DFT results

crystal & space group & method & atomic volume [Å³ per atom] & measured \\
\hline
AgTi3 & I4/mmm & GGA-PBE & 17.2 & AgTi3 (P4/mmm): volume 17.31 Å³/atom (diffraction) \\
Mg4V3O10(AsO4) & Cm, No. 8 & r2SCAN meta-GGA & 12.0 & - \\
zavaritskite (bismuth oxide fluoride) & P4/nmm, No. 129 & vdW-DF-cx & 14.4 & volume 14.66 Å³/atom (diffraction) \\
KCuTe & P63/mmc, No. 194 & r2SCAN meta-GGA & 28.6 & volume 28.57 Å³/atom (diffraction) \\
KMo2O6 & P4/m, No. 83 & r2SCAN meta-GGA & 12.9 & - \\
Co2SSe & P-6m2, No. 187 & r2SCAN meta-GGA & 13.4 & - \\
Cs3Ta2Te6 & C222 & r2SCAN meta-GGA & 43.9 & - \\
LiFe2F6 & P312 & r2SCAN+U & 11.5 & LiFe2F6 (P42nm): volume 11.34 Å³/atom (diffraction) \\
ScOI (scandium oxyiodide) & R-3m, No. 166 & r2SCAN+D4 & 20.6 & - \\
Cs2CuAs & Cmcm, No. 63 & HSE06 hybrid DFT & 35.7 & - \\
Na2CuAs & Cmcm, No. 63 & r2SCAN+rVV10 & 20.4 & - \\
Li2MgPd2As2 & R-3m, No. 166 & r2SCAN meta-GGA & 16.9 & - \\
CaMg2Cu3As3 & P4/nmm, No. 129 & HSE06 hybrid DFT & 17.7 & - \\
Sc2TcBe & Fm-3m & r2SCAN meta-GGA & 16.5 & - \\
Ga2Cr3O8 & C2/m, No. 12 & HSE06 hybrid DFT & 10.8 & - \\
Hf3InC & Pm-3m, No. 221 & r2SCAN meta-GGA & 18.2 & - \\